Computed values

| crystal | space group | system | theory | remark | result | measured |
|---|---|---|---|---|---|---|
| monoclinic Pd3CoNa4O8 | #12 | - | r2SCAN+U | - | net moment 0.1 μB per atom | - |
| ZnO | P3m1 | - | r2SCAN | without LO-TO splitting | top optical phonon 560 cm⁻¹ | ZnO (P63mc): highest zone-centre phonon 552 cm⁻¹ (the silent B1 mode, at 10 K, by inelastic neutron scattering, on a single crystal) |
| tetragonal In2Ca4N | #141 | neutral N monovacancy (V_{N}), under nitrogen-rich conditions | r2SCAN | - | unrelaxed formation energy 3.54 eV | - |
| Mo3WN4 | P-6m2 | +1.6% uniaxial strain along [11-20] | PBEsol | without LO-TO splitting | top optical phonon 587 cm⁻¹ | - |
| tetragonal CuPt7Ca2P3 | #119 | - | r2SCAN | - | bulk modulus 166 GPa | - |
| rhombohedral In2LiAsO6 | #146 | - | r2SCAN | - | energy above hull 58 meV/atom; cohesive energy 4.38 eV/atom; density 6.11 g/cm³ | - |
| monoclinic MgTeO4 | #14 | T = 300 K | r2SCAN | - | cubic forces at classical thermal displacements percent of harmonic 13; four phonon percent of heat carrying phonons scattering 3; tunnelling percent of conductivity 1 | - |
| monoclinic CrCaF5 | #15 | - | r2SCAN+U | - | elastic constant (C11) 194 GPa; elastic constant (C12) 19.2 GPa; elastic constant (C13) 61.4 GPa; elastic constant (C22) 148 GPa; elastic constant (C23) 50.8 GPa; elastic constant (C33) 132 GPa | - |